Experimental results

Measurements on Ba2CaOsO6 (Fm-3m, Z = 4, diffraction) yield a unit-cell volume of 584.1 Å³.

By experiment, one obtains for Co2ZrSn (Heusler, Fm-3m, Z = 4) a unit-cell volume of 244.6 Å³.